Simulation summary

With r²SCAN, we obtain for NiRhB in Fdd2 a magnetic moment per atom of 0.0 μB/atom.

With r2SCAN+rVV10, we obtain for MgGaAt5 in I-4 a magnetic moment per atom of 0.0 μB/atom.

Calculations on CsYMnSe3 in Cmcm with r2SCAN+rVV10 yield a magnetic moment per atom of 0.0 μB/atom.

With AM05, we obtain for Rh6CuNiAl4 in I4/mmm (-2.25% (100) biaxial strain) a magnetic moment per atom of 0.1 μB/atom.

Calculations on BaCr2PaO8 in P-1 with r2SCAN+U yield a magnetic moment per atom of 0.2 μB/atom.

With r²SCAN, we obtain for CeAu4Cd2 in I4/mmm a magnetic moment per atom of 0.0 μB/atom.

With r2SCAN+U, we obtain for Cs2Np3O8(SeO3)2 in P-1 a magnetic moment per atom of 0.0 μB/atom.

Calculations on GeAs2Se5 in P21 with r2SCAN+rVV10 yield a magnetic moment per atom of 0.0 μB/atom.

With r²SCAN, we obtain for ordered Mg0.5Zn0.5O in Pmc21 a magnetic moment per atom of 0.0 μB/atom.

Calculations on EuCuBi in P63/mmc with r²SCAN yield a magnetic moment per atom of 2.3 μB/atom. Experiment gives EuCuBi (P63/mmc) a saturation moment per atom of 2.43 μB (hexagonal ZrBeSi-type, single crystal, in a saturating field, along c, 2 K, isothermal magnetisation up to 16 T).

Calculations on TiFe4Zn in F-43m with r²SCAN (remark: doubtful) yield a magnetic moment per atom of 1.1 μB/atom.

Calculations on CsPdNpTe3 in P21/m with r2SCAN+rVV10 yield a magnetic moment per atom of 0.0 μB/atom.

With r2SCAN+rVV10, we obtain for Cu2ZnMnTe4 in I-42m a magnetic moment per atom of 0.4 μB/atom.

With r²SCAN, we obtain for Sc5Ge2Bi in I4/mcm a magnetic moment per atom of 0.2 μB/atom.

With r2SCAN+rVV10, we obtain for Cu2SnTaTe5 in P1 a magnetic moment per atom of 0.0 μB/atom.

Calculations on Ba2NiWO6 in Fm-3m with r2SCAN+U yield a magnetic moment per atom of 0.0 μB/atom.